Compound; Symmetry; Method; Luminescence energy of divalent manganese [eV]
sodalite-type Ca4Al6O13; -; a hybrid's calculation of manganese's light (HSE06 ΔSCF on r2SCAN+U's structure, scaled to measurement); 2.462
CdC5N4H5Cl3; P21/c, monoclinic; a hybrid's calculation of manganese's light (HSE06 ΔSCF on r2SCAN+U's structure, scaled to measurement); 1.873
CaSnO3; R-3; a hybrid's calculation of manganese's light (HSE06 ΔSCF on r2SCAN+U's structure, scaled to measurement); 2.265
double perovskite Ba2MgTeO6; -; a hybrid's calculation of manganese's light (HSE06 ΔSCF on r2SCAN+U's structure, scaled to measurement); 2.25
K2ZnI4; P21/m, monoclinic; a hybrid's calculation of manganese's light (HSE06 ΔSCF on r2SCAN+U's structure, scaled to measurement); 2.19
CaMgSnS4; Pnma, orthorhombic; a hybrid's calculation of manganese's light (HSE06 ΔSCF on r2SCAN+U's structure, scaled to measurement); 1.64
MgCdSe2; I-42d, tetragonal; a hybrid's calculation of manganese's light (HSE06 ΔSCF on r2SCAN+U's structure, scaled to measurement); 2.197
LuZnBe(PO4)F4; Pmma, orthorhombic; a hybrid's calculation of manganese's light (HSE06 ΔSCF on r2SCAN+U's structure, scaled to measurement); 2.46